Calculated properties

Compound & Space group & Case & Method & Remark & Result & measured \\
\hline
Ge4 S1 Te3 & Pm3̄m & - & MACE-MPA-0 (machine-learned potential) & - & formation enthalpy -0.09 eV/atom & - \\
Be1 Ti1 & Cmcm & - & DFT-r2SCAN & - & volumetric mass density 3.64 g/cm³; N(EF) 0.68 per eV per atom & - \\
CuGa2Se4 & P-42m & - & DFT-r2SCAN & - & calculated bandgap 0.00 eV & - \\
zinc blende ZnO & - & -1.2% biaxial strain in the (001) plane & DFT-PBEsol & - & volume per atom 11.8 Å³ per atom & unstrained ZnO (P63mc): volume = 11.90 Å³/atom (293 K, diffraction) \\
Th3Pd3Au & R-3 & - & PBE, from the Fermi surface & - & ⟨ωp⟩ 2.21 eV & - \\
L12 ScPt₃ & Pm3̄m & - & DFT-PBEsol & - & a-axis length 3.952 Å; volumetric mass density 16.95 g/cm³; average distance from each atom to its closest neighbor 2.794 Å & a = 3.958 Å (ordered Cu3Au type) \\
Ac1 Bi2 Cl1 O4 & P4/mmm & - & r2SCAN+rVV10, harmonic & - & r2SCAN-calculated lowest optical vibrational frequency at Γ (minus sign for imaginary modes) 50 cm^-1; highest zone-centre mode frequency from r²SCAN, neglecting LO–TO splitting 510 cm^-1; lowest cell-doubling phonon frequency (r2SCAN, negative if imaginary) 14 cm^-1; r²SCAN minimum phonon frequency (negative if imaginary, otherwise set to 0) 0 cm^-1; r²SCAN maximum phonon frequency ω_max 538 cm^-1; average phonon frequency (r2SCAN) 236 cm^-1 & - \\
Mg2 Ni9 Y1 & R3̄m & - & DFT-r2SCAN & - & bulk modulus K 149 GPa & - \\
D022 TaNi3 & I4/mmm & - & DFT-PBEsol & - & elastic Debye temperature θD 423.4 K & - \\
Be1 Li2 O12 P4 & P4̄ & - & DFT-HSE06 & - & volume per atom 11.6 Å³ per atom & - \\
Cd1 Mg1 S2 & R3m & - & HSE03 & - & calculated bandgap 2.80 eV & - \\
α-tellurium dioxide & - & - & DFT-r2SCAN & - & calculated Kane parameter Ep for the transition across the lowest direct bandgap 0.55 eV & - \\
hcp elemental silver & - & started as hcp & SCC-DFTB (tight binding) & - & volume per atom 19.3 Å³ per atom & volume = 17.81 Å³/atom (diffraction) \\
Al1 Ga1 N2 & - & (110)-oriented film, about 10 Å thick ({100} on the underlying cubic axes) & HSE06@PBE & - & electron affinity χ 3.27 eV & - \\
defect stannite zinc indium selenide & - & - & r2SCAN+rVV10 & - & magnetic moment per atom 0.00 Bohr magnetons per atom & - \\
Dy2 O1 S2 & P2₁/c & - & DFT-r2SCAN & - & volumetric mass density 7.02 g/cm³; energy above the lowest-energy combination of other phases 9 meV/atom & - \\
Ge1 I6 Pb1 Tl2 & R3 & - & optB86b-vdW & - & volumetric mass density 5.71 g/cm³; energy above the lowest-energy combination of other phases 58 meV/atom & - \\
SnICl & Pnma & - & rev-vdW-DF2 & - & volumetric mass density 4.97 g/cm³; energy above the lowest-energy combination of other phases -7 meV/atom & - \\
Ca2SiO4 & P-3m1 & - & DFT-r2SCAN & - & formation enthalpy -3.22 eV/atom & Ca2SiO4 (β, P21/c): formation enthalpy = -551.5 kcal/mol, or -3.416 eV/atom (298 K) \\
Hg4 Mg1 S5 & I4̄m2 & - & PW91 & doubtful: it includes the strain energy of another functional's geometry & formation enthalpy -0.38 eV/atom & - \\
Rb2NaInF6 & Fm-3m & - & DFT-r2SCAN & - & magnetic moment per atom 0.00 Bohr magnetons per atom & - \\
Al1 Ru3 & Immm & - & DFT-PBEsol & - & volume per atom 13.3 Å³ per atom & - \\
ZnSe·2H₂O & Pmn2₁ & - & r2SCAN+D4 & - & volumetric mass density 3.00 g/cm³; energy above the lowest-energy combination of other phases 31 meV/atom & - \\
Ge1 Sn2 Sr6 & P6̄2m & - & DFT-r2SCAN & - & formation enthalpy -0.68 eV/atom & - \\